Computed values

We ran r2SCAN meta-GGA on ScNi₂Al₂ [P4/nmm] and found that its volume per atom is 15 Å^3/atom.

When HfTi₂Ru₃ [P4/mmm] is calculated with GGA-PBEsol, the volume per atom is 15 Å^3/atom.

We ran GGA-PBEsol on Mg₂ZnAl [P6₃/mmc] and found that its volume per atom is 19 Å^3/atom.

We ran HSE06 hybrid DFT on Mg₄Ta₂Pd₃Pt₃ [Pmma] (superlattice period 2 + 2) and found that its volume per atom is 16 Å^3/atom.

We ran GGA-PBEsol on Ga₂AlB₂P₅ [R3m] (36% unlike-species pairs, R3m ordering) and found that its volume per atom is 17 Å^3/atom.

When AlWO₂Cl₄ [C2/m] is calculated with r2SCAN meta-GGA, the volume per atom is 20 Å^3/atom.

When Tb₆RhCd₅ [Immm] is calculated with r2SCAN meta-GGA, the volume per atom is 25 Å^3/atom.

When ordered Ba₁.₅Ca₀.₅Au [C2/m] is calculated with r2SCAN meta-GGA, the volume per atom is 43 Å^3/atom.

When strontium zinc oxide (SrZnO₂) [Pnma] is calculated with r2SCAN meta-GGA, the volume per atom is 14 Å^3/atom. When it is measured, the volume is 13.90 Å³/atom (diffraction).

When Ti₂CoAl₃ [R3̄m] (under 4 GPa pressure) is calculated with SevenNet-l3i5 (machine-learned potential), the volume per atom is 14 Å^3/atom.

We ran PET-OMat-S (machine-learned potential) on Ge₂Si [Imm2] (-4.5% uniaxial deformation along [001]) and found that its volume per atom is 22 Å^3/atom.

When TiTa₅Nb₄ [C2/m] is calculated with r2SCAN meta-GGA, the volume per atom is 18 Å^3/atom.

We ran r2SCAN meta-GGA on Tc₉Al₈Ge₁₀ [Pmm2] and found that its volume per atom is 14 Å^3/atom.

When SrTaO₃ [Pnma] is calculated with r2SCAN meta-GGA, the volume per atom is 13 Å^3/atom.

We ran r²SCAN+rVV10 on Pb3GeBr8 [R-3m] and found that its volume per atom is 34 Å^3/atom.

We ran r²SCAN+rVV10 on TaClF₈ [Pcca] and found that its volume per atom is 14 Å^3/atom. In the lab, it shows a volume of 15.48 Å³/atom (diffraction).

We ran OFR2 on TiCu₂Si [P4/mmm] and found that its volume per atom is 13 Å^3/atom.

When ordered Hf₀.₂₅Zr₀.₇₅N [Pm3̄m] is calculated with r2SCAN meta-GGA, the volume per atom is 12 Å^3/atom.

When CuNi₃In₄ [Im3̄m] is calculated with DFT-LDA, the volume per atom is 15 Å^3/atom.

When CaYSi2 [Amm2] is calculated with r2SCAN meta-GGA, the volume per atom is 22 Å^3/atom.

We ran r2SCAN meta-GGA on chromium disilicide (CrSi₂) [Fddd] and found that its volume per atom is 12 Å^3/atom. When CrSi2 (P6422) is measured, the volume is 12.02 Å³/atom (diffraction).

When Nb₅Te₄ [I4/m] is calculated with GGA-PBEsol, the volume per atom is 21 Å^3/atom. In experiments on it, the volume is 21.63 Å³/atom (diffraction).

We ran r²SCAN+rVV10 on KMgP [P4/nmm] and found that its volume per atom is 25 Å^3/atom.

We ran r²SCAN+rVV10 on Na₂PuZr₂Se₆ [C2/m] and found that its volume per atom is 26 Å^3/atom.

We ran RPBE on lithium fluoride (LiF) and found that its volume per atom is 9 Å^3/atom. Experiment gives it a volume of 8.17 Å³/atom (diffraction).

When a random alloy of Bi2Sb2GeTe7 [P-3m1] is calculated with r²SCAN+rVV10, the volume per atom is 33 Å^3/atom.

We ran r2SCAN meta-GGA on CoRhZnGa [F-43m] and found that its volume per atom is 13 Å^3/atom.

We ran GGA-PBEsol on AuCuZn₂ [Pmmn] and found that its volume per atom is 14 Å^3/atom. Experiment gives AuCuZn2 (Fm-3m) a volume of 14.38 Å³/atom (diffraction).

We ran r2SCAN meta-GGA on ZnInGa₂As₃Te [Cmc2₁] and found that its volume per atom is 26 Å^3/atom.

When FeH₂Cl₂ [Cccm] is calculated with r²SCAN+U+rVV10, the volume per atom is 19 Å^3/atom.

When Sc₂RuAl [P4/mmm] (under 1.5 GPa pressure) is calculated with PET-OMat-S (machine-learned potential), the volume per atom is 18 Å^3/atom.

When AlGe [P-1] is calculated with GGA-PBEsol, the volume per atom is 21 Å^3/atom.